DFT results

When KF (Fm-3m) is calculated with HSE, the V/N is 19.3 Å³ per atom. In the lab, it shows a volume of 19.11 Å³/atom (diffraction). When a P-on-In antisite in orthorhombic In4As3P (Pmm2, No. 25) is calculated with a hydrogen-like model (on r2SCAN+rVV10's band mass) (remark: a hydrogen-like estimate), the DD-RSH-CAM donor ionization energy is 0.00 eV and the min(E_T − E_V, E_C − E_T) for the deepest defect level in DD-RSH-CAM is 0.02 eV. We ran r2SCAN+rVV10 on tetragonal BaInBi2 (P4/mmm, No. 123) and found that its N_5d(E_F) of Ba in states/(eV·Ba atom) is 0.26, its N_5s(E_F) of In in states/(eV·In atom) is 0.094, its N_5p(E_F) of In in states/(eV·In atom) is 0.22, its N_6s(E_F) of Bi in states/(eV·Bi atom) is 0.027 and its N_6p(E_F) of Bi in states/(eV·Bi atom) is 0.48. When tetragonal Ba4CaMg (P4/mmm, No. 123) is calculated with r²SCAN (remark: metallic, and in good metals electrons carry most of the heat), the ratio of bulk modulus to shear modulus is 1.63, the longitudinal sound velocity is 2.53 km s⁻¹, the transverse speed of sound is 1.47 km s⁻¹, the average sound velocity is 1.63 km s⁻¹, the θ_D is 128 K and the lower limit of lattice thermal conductivity is 0.21 W/m·K. We ran r2SCAN+rVV10 on rhombohedral HgIn4As4Se (R3m, No. 160) and found that its mean force-constant self-term for Hg is 68 N/m, its mean force-constant self-term for In is 133 N/m, its mean force-constant self-term for As is 151 N/m and its mean force-constant self-term for Se is 104 N/m. When Sn5C4O (R-3m) is calculated with r²SCAN, the ΔE_f is 0.80 eV atom⁻¹. We ran r²SCAN on the (010) surface plane of monoclinic Ca7NbSi2N9 (P2_1/m, No. 11) (a half-occupied layer of Ca termination above Ca, a half-occupied layer of Ca and 2 N, from the bulk band edges) (remark: The ionisation energy lies outside the usual range, so it may be wrong) and found that its surface ionization potential (IP) is 1.61 eV. When In0.6875Al0.1875Ga0.125As/AlAs0.8125Sb0.1875 on InP(001) is calculated with HSE06 with spin–orbit coupling, the conduction band discontinuity ΔE_c (positive if higher in AlAs0.8125Sb0.1875) is 0.547 eV, the valence band discontinuity ΔE_v (positive if higher in In0.6875Al0.1875Ga0.125As) is 0.150 eV, the calculated energy gap of In0.6875Al0.1875Ga0.125As is 0.794 eV and the calculated energy gap of AlAs0.8125Sb0.1875 is 1.491 eV.